crystal	symmetry	case	experiment	method	remark	result
monoclinic Cr1 Ni2 Se6	C2/m, no. 12	-	-	r2SCAN+rVV10	-	shear modulus 9.2 GPa; E-modulus 25.9 GPa; Poisson's coefficient ν 0.41; theoretical density 5.98 g/cc; inverse volume compressibility 42.1 GPa; universal anisotropy 26
trigonal Mn1 Nb2 O9 Ra3	P-3m1, no. 164	-	-	r2SCAN+SOC	-	MAE/V 0.0072 MJ/m³; MCA energy 0.0098 meV per magnetic atom
monoclinic Ga1 Ge3 Sr2	Cm, no. 8	-	-	r²SCAN	-	interband part of Im ε(ω) at a photon energy of 3 eV 17; interband part of Im ε(ω) at a photon energy of 5 eV 8.0
rhombohedral Ge1 Sc8 Se3 Te4	R-3m, no. 166	-	-	r²SCAN	-	Fermi-level density of states 0.53 per eV per atom
orthorhombic Au5 Cr3	Cmmm, no. 65	at 4 GPa	-	PBEsol	not the ground state	total magnetic moment per atom 1.5 Bohr magnetons per atom
tetragonal Co1 Fe1 Ti2	P4/mmm, no. 123	-	-	vdW-DF2	-	calculated bandgap 0.0 eV
orthorhombic S4 Zr3	Cmmm, no. 65	-	-	r²SCAN	-	Bader partial charge averaged over Zr sites 1.85 e; Bader partial charge averaged over S sites -1.39 e
orthorhombic S6 Sb1 Y3	Cmc21, no. 36	-	-	r²SCAN	-	principal component of the electric field gradient at the antimony site -8.48 ×10²¹ V/m²; asymmetry parameter of the electric field gradient at Sb 0.22; abs(C_Q) for Sb 111 MHz; Sb NQR frequency ν_NQR (highest line) 33.1 MHz
KCeBr4	C2/m	-	-	r2SCAN+rVV10	-	formation energy relative to the convex hull 86 meV atom⁻¹; crystal binding energy relative to isolated atoms 3.93 eV atom⁻¹; theoretical density 3.77 g/cc
cubic Al4 Co1 Sc3	Im-3m, no. 229	-	-	LDA	-	total magnetic moment per atom 0.1 Bohr magnetons per atom
tetragonal Cr1 Li1 Mg6 O8	P4/mmm, no. 123	-	-	HSE06	-	maximum local moment m_max 2.42 Bohr magnetons; saturation magnetic polarisation J_s 0.00 T; energy gain of the FM state over the most stable alternative spin configuration -38 meV per magnetic atom
monoclinic Cd2 O3 Zn1	Cc, no. 9	-	-	MACE-MPA-0+D3(BJ) (machine-learned potential)	-	heat of formation -1.3 eV atom⁻¹
delta-yttrium dihydride	-	-	formation enthalpy -219.6 kJ/mol (quoted from Khatamian and Manchester's Y-H assessment)	PET-MAD (a learned potential that was trained on r2SCAN), at its own relaxed structure and not DFT's	-	heat of formation -0.8 eV atom⁻¹
KTl	Cmce	-	-	r²SCAN	-	Pugh's ductility index (B/G) 2.78; P-wave velocity V_P 1.85 km/s; transverse sound velocity 0.92 km/s; Debye velocity 1.03 km/s; Debye characteristic temperature 89 K; minimum lattice thermal conductivity 0.18 W/(m K)
monoclinic Mn1 P2 S6	C2/c, no. 15	-	-	HSE06	-	calculated E_g^dir 3.03 eV
tetragonal Bi1 La2 Pd4 Sb3	P-4m2, no. 115	-	-	r²SCAN	-	density of states at the Fermi level with spin-orbit coupling 0.44 per eV per atom
tetragonal B1 Ga3 P4	I-42m, no. 121	at 12 GPa	-	HSE06	-	calculated minimum vertical band gap 1.722 eV
orthorhombic C2 Cl5 La4	Immm, no. 71	-	-	r2SCAN+rVV10	-	plasma energy ħω_p 1.84 eV; Fermi-surface rms average of v_F 4.00 ×10⁵ m/s; figure of merit ρ_0λ 64.5 ×10⁻¹⁶ Ω m²; ω_p,min 0.17 eV; largest intraband plasma frequency 3.03 eV; resistivity scaling figure of merit ρλ for the best axis 24.1 ×10⁻¹⁶ Ω m²
RuAsP	Pmn21	-	-	r2SCAN shifted to the HSE06 gap	-	calculated onset–gap separation (E_onset − E_gap) 0.55 eV; direct absorption onset at α = 10 μm⁻¹ 1.95 eV; direct absorption coefficient at 589 nm 20 per μm; η_max of an ideal 0.5 μm thick solar cell (direct transitions only) 17.2 %
tetragonal Li1 Mg1 Rb1 S2	I-4m2, no. 119	-	-	r²SCAN	-	electron eff. mass (ab plane) 0.30 m0; electron effective mass along c 0.35 m0
chalcopyrite MgSiN2	I-42d	electrons	-	HSE06+SOC	-	absolute Seebeck coefficient S(T = 300 K) at doping level N = 1e+18 cm⁻³ -379 uV/K; absolute Seebeck coefficient S(T = 300 K) at doping level N = 1e+19 cm⁻³ -191 uV/K; absolute Seebeck coefficient S(T = 300 K) at doping level N = 1e+20 cm⁻³ -57 uV/K
BaOsO5	Imm2	-	-	r²SCAN	-	formation energy relative to the convex hull 50 meV atom⁻¹; crystal binding energy relative to isolated atoms 5.16 eV atom⁻¹; theoretical density 5.26 g/cc; formation energy per atom including spin-orbit coupling -1.679 eV atom⁻¹
tetragonal Ga2 La1 Zr2	I4/mmm, no. 139	-	-	PBEsol	-	electronic DOS in a window of about ±0.2 eV centered on the Fermi energy 1.152 states/eV per atom
trigonal Ga2 In2 P1 Sb3	P3m1, no. 156	on the lattice of In2Ga2AsSb3	-	PET-OMat-S (machine-learned potential)	-	polycrystalline shear modulus in the Voigt-Reuss-Hill approximation 19.49 GPa; E_Hill 49.74 GPa; elastic constant C11 60.87 GPa; elastic constant C12 27.02 GPa; elastic constant C13 19.56 GPa; elastic constant C33 80.31 GPa
orthorhombic Al4 Mg1 Ni1	Cmcm, no. 63	-	-	r²SCAN	-	principal component of the electric field gradient at the magnesium site 1.70 ×10²¹ V/m²; asymmetry parameter of the electric field gradient at Mg 0.41; abs(C_Q) for Mg 8.18 MHz; Mg NQR frequency ν_NQR (highest line) 2.38 MHz; principal component of the electric field gradient at the nickel site 1.52 ×10²¹ V/m²; asymmetry parameter of the electric field gradient at Ni 0.02
Y2PdGa	P4/mmm	-	-	r²SCAN	-	interband part of Im ε(ω) at a photon energy of 3 eV 9.8; interband part of Im ε(ω) at a photon energy of 5 eV 8.0
Mg2TiSn	P4/mmm	-	-	HSE06	-	softest optical mode frequency at q = 0 (negative if unstable) 162.5 cm-1
orthorhombic Cd1 S2 Se2 Zn3	Cmm2, no. 35	-	-	SOGGA11-X	-	calculated minimum vertical band gap 4.258 eV
monoclinic Er2 Hf1 Rb2 Te6	C2/m, no. 12	-	-	r2SCAN+rVV10 shifted to the HSE06 gap	4f levels left out	calculated onset–gap separation (E_onset − E_gap) 0.71 eV; direct absorption onset at α = 10 μm⁻¹ 2.31 eV; direct absorption coefficient at 589 nm 0.72 per μm; η_max of an ideal 0.5 μm thick solar cell (direct transitions only) 12.7 %
orthorhombic Al1 Co3 Fe2	Cmmm, no. 65	-	-	r²SCAN	-	bare Drude plasma energy 5.58 eV; lowest of the three principal unscreened plasma energies 5.40 eV; lowest plasmon excitation energy 17.44 eV; solar absorptance of an opaque sample 42 %; fraction of daylight transmitted by a 10-nm-thick film 20 %; spectral width of the indefinite-permittivity range 0.00 eV
1T-hafnium diselenide	-	conduction electrons	-	r2SCAN+SOC	The undoped crystal's own electrons and holes change the coefficient by 10 μV/K or more up to 10¹⁸ per cm³ at 600 K and up to 10¹⁹ at 900 K, and the second set's often at heavier doping and lower temperature too. Those values hang on the gap, and on giving electrons and holes the same relaxation time. r2SCAN usually makes a gap too narrow. HSE06 gives these bands a gap of 0.96 eV	absolute Seebeck coefficient S(T = 600 K) at doping level N = 1e+18 cm⁻³ -606 uV/K; absolute Seebeck coefficient S(T = 600 K) at doping level N = 1e+19 cm⁻³ -483 uV/K; absolute Seebeck coefficient S(T = 600 K) at doping level N = 1e+20 cm⁻³ -290 uV/K; absolute Seebeck coefficient S(T = 600 K) at doping level N = 1e+21 cm⁻³ -123 uV/K
monoclinic As3 Be2 P1 Sn2	C2, no. 5	-	-	r²SCAN	-	formation energy relative to the convex hull 3 meV atom⁻¹; crystal binding energy relative to isolated atoms 3.52 eV atom⁻¹; theoretical density 4.91 g/cc; formation energy per atom including spin-orbit coupling -0.259 eV atom⁻¹